Calculated properties

Calculations on bixbyite Ga2O3 (temperature: 300) with r2SCAN yield a lattice thermal conductivity along the most conductive direction at room temperature (BTE, r2SCAN) of 9.11 W/m-K, an average lattice thermal conductivity κL at room temperature without isotope scattering (Boltzmann transport equation, r2SCAN) of 9.19 W/m-K, a four-phonon scattering rate of heat-carrying phonons normalized to their total rate at room temperature (Boltzmann equation, r2SCAN functional) of 3.0 %, a r2SCAN BTE mean free path Λ50 at 50% thermal conductivity accumulation at room temperature of 67.0 nm, a lattice contribution to the thermal conductivity along a at room temperature (Boltzmann transport, r2SCAN functional) of 9.11 W/m-K and a r2SCAN lattice thermal conductivity κL in the b direction at room temperature from the phonon Boltzmann equation of 9.11 W/m-K. As measured, Ga2O3 (β, C2/m) has a thermal conductivity of 20 W/(m K).
Calculations on a Ta interstitial (Ta(i)) in diamond cubic Si with r2SCAN with HSE06 band edges yield an emission linewidth at room temperature for hole capture by the 0 charge state of 0.20 eV.
Calculations on the (010) facet of YRh4Ge2 (No. 62) with r2SCAN yield a work function φ of 4.17 eV.
With r2SCAN, we obtain for Sr3(BO3)As (No. 194) (evaluated at temperature T = 300 K) a κL ∥ a (within one 100 nm grain) of 2.3 W/m-K, a κL ∥ b (within one 100 nm grain) of 2.3 W/m-K and an intragranular κ_lat along the c axis (grain size 100 nm) of 1.9 W/m-K.
With PBEsol+DMFT, we obtain for CoSbSe4 (No. 12) a largest screened d-shell local moment in the paramagnetic phase of 0.082 μB, a largest instantaneous d-shell moment m_inst of 1.383 μB and a quasiparticle mass enhancement factor m*/mb of 1.124.
With r2SCAN, we obtain for BaGaAlO4 (C2) a powder SHG coefficient of 0.81 pm/V, a maximum SHG coefficient d for parallel pump and harmonic polarizations of 1.31 pm/V and a nonlinear optical Miller delta δM of 0.097 pm/V.
With r2SCAN, we obtain for orthorhombic GdAlO3 a S11 at 0 K of 4.18 1/TPa, a S22 at 0 K of 3.92 1/TPa, a S33 at 0 K of 3.27 1/TPa, a S12 at 0 K of -1.18 1/TPa, a S13 at 0 K of -0.82 1/TPa and a S23 at 0 K of -1.14 1/TPa.
With r2SCAN with HSE06 band edges, we obtain for Nb5Te4 on β-Ga2O3(001) (remark: this method failed its lab check) an Ec − EF at the interface of 0.22 eV and an EF − Ev at the interface of 3.97 eV.
With HSE06, we obtain for the (01-15) facet of Ba3Ta2O8 (No. 166) (top layer O, then 2 O, from the bulk band edges) a surface electron affinity χ of 1.17 eV.
With r2SCAN, we obtain for LiNb7O12 (No. 14) a mass per unit volume of 5.58 g/cm3, a decomposition energy ΔEd (compound minus competing phases) of 63 meV/atom and an E_coh per atom of 6.62 eV/atom.
With r2SCAN, we obtain for ZrAg9 (No. 12) an average volume per atom of 17.7 Å³/atom.
With SevenNet-l3i5 (machine-learned potential), we obtain for In substituting for Pd in ScZr2PdCu2Al3 (Amm2) (1 in 4) an energy of substitution of 2.32 eV.
With r2SCAN, we obtain for CoAl3 (Pnma) a volume-normalised absorption cross-section of a small spherical particle in water over 400–700 nm of 8.9 μm²/μm³ and a volume-normalised absorption cross-section of a small spherical particle in water over 700–1350 nm of 4.3 μm²/μm³.
With r2SCAN, we obtain for ScTlSSe (No. 187) a ΔHf of -1.54 eV/atom.
Calculations on Sc4P3Se (No. 65) with r2SCAN yield a D(EF) of 0.22 per eV per atom.
With HSE06, we obtain for MgB2O4 (C2/c) a computed minimum direct band gap of 9.00 eV.
With r2SCAN, we obtain for NaPbPdF6 (No. 102) a 6s-projected electron count per Pb site in the occupied bands of 1.9, a centroid of the occupied Pb 6s PDOS (E_VBM = 0) of -5.26 eV, a 6p-projected electron count per Pb site in the occupied bands of 0.6, a centroid of the occupied Pb 6p PDOS (E_VBM = 0) of -4.36 eV, a 4d-projected electron count per Pd site in the occupied bands of 7.9 and a centroid of the occupied Pd 4d PDOS (E_VBM = 0) of -3.06 eV.
Calculations on P-6m2 WC(11-20) on C2/c Nb2O5(100) with r2SCAN+rVV10 (remark: this method failed a lab check: work of separation) yield a work of separation per unit area of 2.33 J m-2.
With r2SCAN+U, Reuss's bound at 300 K, we obtain for scheelite-type LuVO4 (I41/a) a r2SCAN+U Reuss bulk modulus BR at room temperature of 158.6 GPa. When LuVO4 (I41/amd) is measured, the bulk modulus is 147 GPa (powder, high-pressure X-ray diffraction in methanol-ethanol).
Calculations on Sc3Ru2Ni (No. 65) with r2SCAN+rVV10 yield an average volume per atom of 15.9 Å³/atom.
Calculations on electrons as charge carriers in Cu2HgSiTe3S (No. 8) with HSE06 + spin-orbit coupling yield a Seebeck coefficient at 600 K and a carrier concentration of 1e+18 cm⁻³ of -398 μV K⁻¹, a Seebeck coefficient at 600 K and a carrier concentration of 1e+19 cm⁻³ of -216 μV K⁻¹ and a Seebeck coefficient at 600 K and a carrier concentration of 1e+20 cm⁻³ of -89 μV K⁻¹.
Calculations on Fe2HfGe (No. 225) with r2SCAN yield an electron DOS effective mass of 11 m0, a 300 K effective density of conduction-band states NC of 9.2e+20 cm^-3, an energy of the next same-spin conduction band above the lowest conduction band of 0.00 eV, an effective mass of a hole (m*h) of 0.45 m0, a DOS effective mass m*_DOS (holes) of 0.85 m0 and a valence band effective density of states Nv at room temperature of 2e+19 cm^-3.
With r2SCAN + spin-orbit coupling, we obtain for electrons as charge carriers in Sb3AsTe6 (No. 11) (remark: The undoped crystal's own electrons and holes change the coefficient by 10 μV/K or more up to 10¹⁸ per cm³ at 300 K, up to 10¹⁹ at 600 K and up to 10²⁰ at 900 K, and the second set's often at heavier doping and lower temperature too. Those values hang on the gap, and on giving electrons and holes the same relaxation time. r2SCAN usually makes a gap too narrow. HSE06 gives these bands a gap of 0.28 eV) a peak relaxation-time-normalized power factor at room temperature of 3.7 ×10¹⁰ W/(m K² s), a peak relaxation-time-normalized power factor at 600 K of 9.5 ×10¹⁰ W/(m K² s) and a peak relaxation-time-normalized power factor at 900 K of 15 ×10¹⁰ W/(m K² s).
With HSE06 + spin-orbit coupling, we obtain for electrons as charge carriers in La3YO6 (No. 148) a peak relaxation-time-normalized power factor at room temperature of 2.9 ×10¹⁰ W/(m K² s), a peak relaxation-time-normalized power factor at 600 K of 8.1 ×10¹⁰ W/(m K² s) and a peak relaxation-time-normalized power factor at 900 K of 13 ×10¹⁰ W/(m K² s).
With r2SCAN, we obtain for Fe6CoRh (No. 123) a Fermi-level DOS projected onto Fe 3d orbitals (per eV per Fe atom) of 0.26, a Fermi-level DOS projected onto Co 3d orbitals (per eV per Co atom) of 0.26 and a Fermi-level DOS projected onto Rh 4d orbitals (per eV per Rh atom) of 0.23.
Calculations on a Mg substitutional on Li (Mg(Li)) in Li2BaAs2 (No. 139) (on 1 of 18 sublattice sites) with HISS (remark: doubtful) yield a net spin magnetization integrated over the cell of 1 μB.
Calculations on Y4PtSe3 (Cmmm) with r2SCAN yield a volume-normalised absorption cross-section of a small spherical particle in water over 400–700 nm of 18 μm²/μm³ and a volume-normalised absorption cross-section of a small spherical particle in water over 700–1350 nm of 16 μm²/μm³.
With r2SCAN, we obtain for Ti2NbAuC (No. 123) a Drude plasma frequency of 2.81 eV, a Fermi-surface rms average of vF of 2.33 ×10⁵ m/s, a product of resistivity and mean free path of 17.7 ×10⁻¹⁶ Ω m², a smallest intraband plasma frequency of 2.56 eV, a highest plasma frequency ωp in any direction of 3.25 eV and a resistivity–mean free path product along the best axis of 15.4 ×10⁻¹⁶ Ω m².
Calculations on LaPd6Ga4 (P-6m2) with r2SCAN yield a Drude plasma frequency of 3.85 eV, a Fermi-surface rms average of vF of 4.60 ×10⁵ m/s, a product of resistivity and mean free path of 16.5 ×10⁻¹⁶ Ω m², a smallest intraband plasma frequency of 3.51 eV, a highest plasma frequency ωp in any direction of 4.46 eV and a resistivity–mean free path product along the best axis of 12.2 ×10⁻¹⁶ Ω m².
With r2SCAN+D3(BJ), we obtain for C18H18Br2N2O2 (No. 2) (pressurized to 1 GPa) a min. optical phonon freq. at Γ (imag. as negative) of 42.75 cm^-1.
Calculations on CH4NaO7P2Sm (No. 14) with r2SCAN+rVV10 yield a C44 of 32.7 GPa, a C55 of 49.5 GPa, a C66 of 29.2 GPa, a C15 of 14.6 GPa, a C25 of -2.0 GPa and a C35 of 9.8 GPa.
Calculations on La2ScPd9 (P4/mmm) with r2SCAN yield a D(EF) of 0.25 per eV per atom.